DFT results

Na3SiSe4 (P21/c), Si vacancy, site 4e at 0.11 0.22 0.03 by r²SCAN+rVV10 with HSE06 band edges (remark: further charges may be stable) -> acceptor ionization energy (−/0) 1.92 eV, (−/0) level's depth below the conduction band minimum 0.82 eV, (2−/−) level relative to the valence band maximum 2.33 eV, (2−/−) level's depth below the conduction band minimum 0.41 eV
Ga2GeS (I-42d), neutral S vacancy, S-rich by DFT (r2SCAN) -> energy of formation 3.38 eV
monoclinic intermetallic Pd4Au3Bi2 (C2/m) by DFT (r2SCAN) -> EFG tensor eigenvalue V_zz for Bi 22.5 ×10²¹ V/m², η of the EFG at Bi 0.01, size of the Bi NMR quadrupolar coupling C_Q 230 MHz, highest ν_NQR(Bi) 38.3 MHz
rhombohedral Mg2CdHg4Te7 (magnesium cadmium mercury telluride) (R3m) by DFT (r2SCAN) -> cell length a 4.634 angstrom, lattice constant c 78.99 angstrom, calculated density 6.297 g cm⁻³, average nearest-neighbor distance 2.825 angstrom
triclinic MgMoO4·H2O (P-1) by DFT (r2SCAN) -> volume per atom 11.8 A^3/atom [experiment: volume 11.79 Å³/atom (diffraction)]
Co2Si-type Sr2Ge by DFT (r2SCAN) -> vibrational free energy at 50 K 18 meV per atom, vibrational free energy at 100 K 11 meV per atom, vibrational free energy at 200 K -18 meV per atom, vibrational free energy at 298 K -59 meV per atom, vibrational free energy at 600 K -229 meV per atom, vibrational free energy at 1000 K -514 meV per atom
tetragonal Al2SnTe (aluminum tin telluride) (I-42d) by r²SCAN+D3(BJ) -> volume per atom 29.9 A^3/atom
tetragonal TlCuCl2F (I4/mcm) by DFT (r2SCAN) -> energy above the hull (EAH) 9 meV per atom, E_coh 3.15 eV per atom, calculated density 5.63 g cm⁻³, ΔE_f with SOC -1.219 eV per atom
K2AlH5 (P4/mmm), neutral H vacancy (2-fold site), 32-atom cell by hybrid DFT (HSE06) -> average nearest-neighbor outward relaxation at the defect site -0.041 angstrom, largest host-atom relaxation distance 0.055 angstrom
monoclinic K2CrF8 (potassium chromium fluoride) (C2/m) by DFT (r2SCAN) -> ⟨μ_spin(Cr)⟩ including induced moments 2 Bohr magnetons
monoclinic C6H14Cl2Na2O9S2 (C2/c) by r²SCAN+rVV10 -> electron effective mass along c 0.74 m_e, b-axis electron effective mass 2.4 m_e
orthorhombic TaW2B4 (tantalum tungsten boride) (Immm), +1.12% shear strain between [100] and [010] by DFT (PBEsol) (remark: doubtful: the differences between the cells may be largely numerical noise or rounding) -> reflectivity at 589 nm 68.33 %, refractive index n (λ = 589 nm) 2.697, extinction coefficient at 589 nm 4.516, refractive index n (λ = 193 nm) 2.190, extinction coefficient at 193 nm 2.302
zinc blende ZnTe, temperature: 900, bands: hse06, doping: 20 by r²SCAN's bands fitted to HSE06's (with spin-orbit coupling) -> HSE06+SOC band gap of the bands used (negative for band overlap) 2.02 eV
CrPdAu2 (Fm-3m) by DFT (r2SCAN) -> net magnetic moment μ 0.00 Bohr magnetons per atom
BaAgRu2O8 (C2/m) by DFT (r2SCAN) -> EFG tensor eigenvalue V_zz for Ru 1.45 ×10²¹ V/m², η of the EFG at Ru 0.98, size of the Ru NMR quadrupolar coupling C_Q 16.2 MHz, highest ν_NQR(Ru) 4.30 MHz
cubic Pd3TlH (palladium thallium hydride) (Pm-3m), conduction-band electrons by HSE06 + SOC -> S (300 K, doping 1e+18 cm⁻³) 8 uV/K, S (300 K, doping 1e+19 cm⁻³) 8 uV/K, S (300 K, doping 1e+20 cm⁻³) 8 uV/K, S (300 K, doping 1e+21 cm⁻³) 5 uV/K